First-principles data

Task: estimate the r²SCAN result for tetragonal BeGa2S4 (No. 121).
Answer: conduction-band effective mass parallel to the ab plane 0.24 m₀ and c-axis electron effective mass 0.42 m₀

Task: estimate the r2SCAN+U result for monoclinic BaYbFe4O7 (No. 4).
Answer: electron mass in a direction 5° away from the perpendicular to the b–c plane 18 m₀ and effective electron mass in the b direction 20 m₀

Task: estimate the r²SCAN result for orthorhombic YBiGeO5 (No. 61).
Answer: c-axis electron effective mass 0.53 m₀, effective electron mass in the b direction 0.59 m₀ and a-axis electron effective mass 0.61 m₀

Task: estimate the r²SCAN result for triclinic Li2Ag4P6O18·2H2O (No. 2).
Answer: me* (18° from [1−1−1]) 0.56 m₀, electron effective mass at 21° from the b axis 0.58 m₀ and me* (19° from [1−11]) 0.68 m₀

Task: estimate the r²SCAN result for BaSiH6 (R-3m).
Answer: conduction-band effective mass parallel to the ab plane 0.66 m₀ and c-axis electron effective mass 0.27 m₀

Task: estimate the r²SCAN result for LaP2 (Cc).
Answer: me* (14° from [100]) 0.49 m₀, effective electron mass at 14° to the ab-plane normal 0.59 m₀ and effective electron mass in the b direction 1.1 m₀

Q: What does r²SCAN give for orthorhombic Au(AsF6)F (No. 74)?
A: The a-axis electron effective mass is 1.5 m₀, the effective electron mass in the b direction is 11 m₀ and the c-axis electron effective mass is 33 m₀.

Q: What does r²SCAN give for monoclinic YbWN3 (No. 15)?
A: The me* (5° from [100]) is 14 m₀, the effective electron mass in the b direction is 19 m₀ and the effective electron mass at 5° to the ab-plane normal is 42 m₀.

Q: What does r2SCAN+rVV10 give for monoclinic NH4VO2(SO4)·3H2O (No. 4)?
A: The me* (2° from [100]) is 2.1 m₀ and the effective electron mass in the b direction is 19 m₀.

Task: estimate the r2SCAN+rVV10 result for monoclinic ScUBr6 (No. 12).
Answer: me* (2° from [101]) 0.97 m₀, effective electron mass in the b direction 2.9 m₀ and me* (2° from [10−1]) 11 m₀

Task: estimate the r2SCAN+rVV10 result for trigonal SrCl2·6H2O (No. 150).
Answer: conduction-band effective mass parallel to the ab plane 0.47 m₀ and c-axis electron effective mass 0.47 m₀

Q: What does r²SCAN give for trigonal K3AgCr2O8 (No. 164)?
A: The conduction-band effective mass parallel to the ab plane is 5.5 m₀ and the c-axis electron effective mass is 45 m₀.

Task: estimate the r²SCAN result for Li2BaSiO4 (P63cm).
Answer: conduction-band effective mass parallel to the ab plane 0.53 m₀ and c-axis electron effective mass 0.48 m₀

Task: estimate the r²SCAN result for triclinic Sr2MgZn2Sn2(PO4)4 (No. 1).
Answer: me* (6° from [1−10]) 0.27 m₀, me* (14° from [110]) 3.1 m₀ and effective electron mass at 2° to the ab-plane normal 16 m₀

Q: What does r2SCAN+U+rVV10 give for monoclinic RbTlNiBr4 (No. 11)?
A: The me* (6° from [101]) is 12 m₀ and the effective electron mass in the b direction is 20 m₀.

Q: What does r²SCAN give for tetragonal RbK2Zn2F7 (No. 139)?
A: The conduction-band effective mass parallel to the ab plane is 0.49 m₀ and the c-axis electron effective mass is 0.57 m₀.

Task: estimate the r²SCAN result for KSn (I41/acd).
Answer: conduction-band effective mass parallel to the ab plane 0.44 m₀ and c-axis electron effective mass 0.83 m₀

Q: What does r2SCAN+rVV10 give for monoclinic Ag2PdBr8 (No. 12)?
A: The me* (24° from [101]) is 0.81 m₀, the me* (3° from [10−1]) is 3.2 m₀ and the effective electron mass in the b direction is 4.1 m₀.

Q: What does r²SCAN give for monoclinic Cs2RbK3F6 (No. 12)?
A: The me* (20° from [10−1]) is 0.53 m₀ and the electron effective mass perpendicular to that direction is 0.46 m₀.

Task: estimate the r2SCAN+rVV10 result for trigonal Li2TeCl6 (No. 162).
Answer: conduction-band effective mass parallel to the ab plane 1.4 m₀ and c-axis electron effective mass 2.5 m₀

Task: estimate the r2SCAN+rVV10 result for rhombohedral SrPuBr4 (No. 166).
Answer: conduction-band effective mass parallel to the ab plane 0.47 m₀ and c-axis electron effective mass 0.63 m₀

Q: What does r2SCAN+rVV10 give for trigonal Bi2Te3 (No. 164)?
A: The conduction-band effective mass parallel to the ab plane is 0.13 m₀ and the c-axis electron effective mass is 0.75 m₀.
Measurements on Bi2Te3 (rhombohedral tetradymite, R-3m) find an electron mass of 0.25 m_e (single crystal, in the basal plane, 300 K, time-resolved ARPES). Measurements on Bi2Te3 (tetradymite, R-3m) find an electron mass of 0.58 m_e (density-of-states).

Q: What does r2SCAN+U give for monoclinic Li2Mg3MnO6 (No. 12)?
A: The me* (9° from [101]) is 0.71 m₀, the effective electron mass in the b direction is 3.0 m₀ and the me* (8° from [10−1]) is 8.0 m₀.

Task: estimate the r²SCAN result for trigonal LiBiZnF6 (No. 163).
Answer: conduction-band effective mass parallel to the ab plane 0.73 m₀ and c-axis electron effective mass 0.84 m₀

Q: What does r2SCAN+rVV10 give for VO2(IO3) (Cc)?
A: The c-axis electron effective mass is 0.60 m₀ and the effective electron mass in the b direction is 7.9 m₀.

Q: What does r2SCAN+rVV10 give for tetragonal KMnP (No. 129)?
A: The conduction-band effective mass parallel to the ab plane is 1.6 m₀ and the c-axis electron effective mass is 1.4 m₀.